PET-OMAD-S (machine-learned potential) predicts that w-boron nitride (P6$_3$mc, No. 186) has a mean lattice thermal conductivity at 300 K of 684.2 W/(m K), a lattice thermal conductivity across the c axis at 300 K of 715.9 W/(m K), a lattice thermal conductivity along the c axis at 300 K of 620.8 W/(m K) and a mean lattice thermal conductivity at 300 K with a single isotope of each element of 1191 W/(m K). In the lab, BN (P63/mmc) shows a thermal conductivity of 4.8 W/(m K) (along c, 295 K, time-domain thermoreflectance). In the lab, BN (cubic, F-43m) shows a thermal conductivity of 6 W/(cm K), or 600 W/(m K) (300 K). In the lab, BN (h-BN, P63/mmc) shows a thermal conductivity of 602 W/(m K) (in the basal plane, 298 K, trilayer, uncertainty 247).
PET-OMAD-S (machine-learned potential) gives rhombohedral Ba$_2$PCl (R-3m, No. 166) a mean lattice thermal conductivity at 300 K of 1.582 W/(m K), a lattice thermal conductivity across the c axis at 300 K of 1.966 W/(m K), a lattice thermal conductivity along the c axis at 300 K of 0.814 W/(m K) and a mean lattice thermal conductivity at 300 K with a single isotope of each element of 1.587 W/(m K).
PET-OMat-S (machine-learned potential) predicts that defect chalcopyrite cadmium aluminum selenide has a mean lattice thermal conductivity at 300 K of 4.347 W/(m K), a lattice thermal conductivity across the c axis at 300 K of 4.350 W/(m K), a lattice thermal conductivity along the c axis at 300 K of 4.341 W/(m K) and a mean lattice thermal conductivity at 300 K with a single isotope of each element of 4.431 W/(m K).
PET-OMAD-S (machine-learned potential) gives tetragonal GaAl$_2$Sb$_3$ (I-4m2, No. 119) a mean lattice thermal conductivity at 300 K of 31.89 W/(m K), a lattice thermal conductivity across the c axis at 300 K of 33.35 W/(m K) and a mean lattice thermal conductivity at 300 K with a single isotope of each element of 32.48 W/(m K).
PET-MAD-S 1.6 (machine-learned potential) gives trigonal GaInN$_2$ (P3m1, No. 156) a mean lattice thermal conductivity at 300 K of 80.09 W/(m K), a lattice thermal conductivity across the c axis at 300 K of 84.93 W/(m K), a lattice thermal conductivity along the c axis at 300 K of 70.42 W/(m K) and a mean lattice thermal conductivity at 300 K with a single isotope of each element of 83.43 W/(m K).
PET-MAD-S 1.6+D3(BJ) (machine-learned potential) predicts that wurtzite indium phosphide (P6$_3$mc, No. 186) has a mean lattice thermal conductivity at 300 K of 65.93 W/(m K), a lattice thermal conductivity across the c axis at 300 K of 66.44 W/(m K), a lattice thermal conductivity along the c axis at 300 K of 64.92 W/(m K) and a mean lattice thermal conductivity at 300 K with a single isotope of each element of 66.43 W/(m K). When InP (F-43m) is measured, the thermal conductivity is 0.68 W/(cm K) (300 K, n-type). When InP (cubic, F-43m) is measured, the thermal conductivity is 68 W/(m K) (300 K).
PET-MAD-S 1.6 (machine-learned potential) predicts that marcasite-type iron diselenide (Pnnm, No. 58) has a mean lattice thermal conductivity at 300 K of 27.35 W/(m K) and a mean lattice thermal conductivity at 300 K with a single isotope of each element of 32.54 W/(m K). Measurements on it find a thermal conductivity of 7.96 W/(m K) (polycrystal, 99.7% dense, 300 K, less the electrons' part, laser flash).
PET-OMat-S (machine-learned potential) predicts that zinc-blende GaP (F-43m) (at 2 GPa) has a mean lattice thermal conductivity at 300 K of 110.5 W/(m K) and a mean lattice thermal conductivity at 300 K with a single isotope of each element of 124.2 W/(m K). Experiment gives GaP (cubic, F-43m) at ambient pressure a thermal conductivity of 0.77 W/(cm K) (300 K).